According to RPBE, a (0001)-oriented surface of Er3Pt2 [No. 164] has a RPBE adsorption energy of H of -0.13 eV, a RPBE adsorption energy of N of -1.28 eV and a DFT-RPBE ΔΔE_ads(H − N) of 1.15 eV.
According to r2SCAN meta-GGA, Ni4Se5 [C2221] has a maximum on-site magnetic moment of 0.98 Bohr magnetons, a magnetization of 0.00 T and a magnitude of the spin polarisation of the Fermi-level density of states of 0.0 %.
According to PBE+D3(BJ), a nanosheet of orthorhombic CrI2 (number of layers: 4) has an energy of cleavage of 0.29 J/m².
At the r²SCAN+rVV10 level, Rb2CuInCl6 [No. 146] shows a crystallographic density Dx of 3.56 g/cm3, a decomposition energy (negative if stable) of 29 meV atom⁻¹ and a cohesion energy of 3.29 eV/atom.
According to a test of r²SCAN+rVV10's magnetic order (no splitting calculated), Co2(CO3)Br2 [No. 5] has a mean altermagnetic spin-splitting energy calculated with the HSE06 hybrid functional of 0.000 eV.
According to HSE06 hybrid DFT, TlClO3 [No. 160] has a mean atomic volume of 19.2 A^3/atom.
According to r²SCAN+U, BaCrTeO6 [No. 9] has a maximum on-site magnetic moment of 1.69 Bohr magnetons, a magnetization of 0.00 T and an energy advantage of parallel spin alignment over the best alternative arrangement of -2 meV per magnetic atom.
According to DFT (PBEsol), NiAs2 [No. 225] has a crystallographic density Dx of 7.18 g/cm3 and an electronic DOS g(EF) of 0.30 per eV per atom. Measurements on NiAs2 (phase not stated) find a density of 7.1 g/cm³.
According to r2SCAN meta-GGA, Mn2PdAu2 [No. 139] has a bulk modulus K of 131 GPa.
At the r²SCAN+rVV10 level, kesterite-type Cu2ZnSnS4 shows a formation energy per atom of -0.57 eV/atom. When it is measured, the formation enthalpy is -468 kJ/mol, or -0.606 eV per atom (at 298 K, by reaction calorimetry from simple sulphides).
According to PBE+D3(BJ), a sheet of CaHBr [P4/nmm] (1 layer) has an energy of cleavage of 0.32 J/m².
At the r2SCAN meta-GGA level, KRu2P2 [I4/mmm] shows a crystallographic density Dx of 4.98 g/cm3, a decomposition energy (negative if stable) of -82 meV atom⁻¹, a cohesion energy of 4.78 eV/atom and an electronic DOS g(EF) of 0.43 per eV per atom.
According to r2SCAN meta-GGA, Fe2CuBe3 [No. 194] has a formation energy per atom of -0.11 eV/atom.
At the r2SCAN meta-GGA level, Li2PtH2 [No. 71] shows a magnetization M of 0.00 μB per atom.
At the r2SCAN meta-GGA level, KICl4 [No. 140] shows a calculated EP at the smallest direct gap of 0.00 eV.
At the r²SCAN+U level, TaMo2O6 [P42nm] shows a mean atomic volume of 11.8 A^3/atom.